Na2Te (Fm-3m): theory against experiment

### Cohesive energy
| source | value | notes |
|---|---|---|
| lab | 2.52 eV per atom | heats of formation |
| diffusion Monte Carlo on cohesion (with LDA's fixed nodes) | 2.69 eV/atom | calculated |
| AFQMC, on the r2SCAN+rVV10 structure | 2.67 eV/atom | calculated |
| DFT-PBE | 2.47 eV/atom | calculated |
| RPA, on the r2SCAN+rVV10 structure | 2.57 eV/atom | calculated |
| diffusion Monte Carlo, on the r2SCAN+rVV10 structure | 2.69 eV/atom | calculated |
| r2SCAN+rVV10 | 2.69 eV/atom | calculated |
| DFT-r2SCAN | 2.6 eV/atom | calculated |

### Lattice constant a
| source | value | notes |
|---|---|---|
| lab | 7.31 Å | fluorite, X-ray diffraction |
| DFT-r2SCAN | 7.278 Å | calculated |
| LAK | 7.276 Å | calculated |
| DFT-PBE | 7.326 Å | calculated |
| DFT-PBEsol | 7.252 Å | calculated |
| PBE+D3 | 7.173 Å | calculated |
| DFT-HSE06 | 7.279 Å | calculated |
| B3LYP | 7.348 Å | calculated |
| rVV10 | 7.298 Å | calculated |
| DFT (LDA) | 7.112 Å | calculated |
| PBE0 | 7.279 Å | calculated |
| SCAN | 7.241 Å | calculated |
| r2SCAN+D4 | 7.26 Å | calculated |
| rev-vdW-DF2 | 7.282 Å | calculated |
| RPBE | 7.456 Å | calculated |

### Formation energy
| source | value | notes |
|---|---|---|
| lab | -82 kcal/mol, or -1.19 eV/atom | formation enthalpy, CaF2 type, 298 K |
| lab | -84 kcal/mol, or -1.21 eV/atom | formation enthalpy, 298 K |
| lab | -343.2 kJ/mol, or -1.186 eV/atom | formation enthalpy |
| lab | -349.4 kJ/mol, or -1.207 eV/atom | formation enthalpy, 298 K |
| PET-MAD (a learned potential that was trained on r2SCAN), at its own relaxed structure and not DFT's | -1.142 eV/atom | calculated |
| optB86b-vdW | -0.947 eV/atom | calculated |
| DFT-HSE06 | -1.059 eV/atom | calculated |
| DFT-r2SCAN | -1.128 eV/atom | calculated |
| SCAN | -1.082 eV/atom | calculated |
| DFT (LDA) | -0.928 eV/atom | calculated |
| DFT-PBEsol | -0.9 eV/atom | calculated |
| PBE0 | -1.075 eV/atom | calculated |
| HSE06, corrected for spin-orbit coupling | -1.053 eV/atom | calculated |
| B3LYP | -1.18 eV/atom | calculated |
| revPBE | -0.953 eV/atom | calculated |
| vdW-DF3-opt2 | -0.932 eV/atom | calculated |
| OFR2 | -0.997 eV/atom | calculated |
| SevenNet-l3i5 (machine-learned potential) | -0.952 eV/atom | calculated |

### Volume
| source | value | notes |
|---|---|---|
| lab | 32.60 Å³/atom | diffraction |
| lab | 32.42 Å³/atom | diffraction |
| PBE0 | 32.14 Å³/atom | calculated |
| DFT-PBE | 32.86 Å³/atom | calculated |
| HSEsol | 31.53 Å³/atom | calculated |
| rSCAN | 32.37 Å³/atom | calculated |
| DFT (LDA) | 30.01 Å³/atom | calculated |
| r2SCAN0 | 31.99 Å³/atom | calculated |
| SCAN | 31.76 Å³/atom | calculated |
| DFT-PBEsol | 31.78 Å³/atom | calculated |
| DFT-HSE06 | 32.14 Å³/atom | calculated |
| revPBE | 34.35 Å³/atom | calculated |
| PBEsol+D3(BJ) | 29.84 Å³/atom | calculated |
| DFT-r2SCAN | 32.14 Å³/atom | calculated |
| vdW-DF-cx | 32.7 Å³/atom | calculated |
| PET-OMAD-S (machine-learned potential) | 31.8 Å³/atom | calculated |

### Density
| source | value | notes |
|---|---|---|
| lab | 2.9 g/cm³ | - |
| lab | 2.93 g/cm³ | fluorite, X-ray |
| DFT-HSE06 | 2.99 g/cm³ | calculated |
| DFT-r2SCAN | 2.99 g/cm³ | calculated |
| DFT-PBEsol | 3.022 g/cm³ | calculated |
| DFT-PBE | 2.92 g/cm³ | calculated |
| r2SCAN+rVV10 | 3.04 g/cm³ | calculated |
| r2SCANh | 2.99 g/cm³ | calculated |
| DFT (LDA) | 3.197 g/cm³ | calculated |

### Heat capacity at 300 K
| source | value | notes |
|---|---|---|
| lab | 77.3 J/(mol K) | heat capacity, C1 type, 298.15 K |
| PET-OMAD-S (machine-learned potential) | 76.38 J/(K mol Na2Te) | calculated |
| DFT (LDA) | 74.34 J/(K mol Na2Te) | calculated |
| DFT-PBEsol | 74.88 J/(K mol Na2Te) | calculated |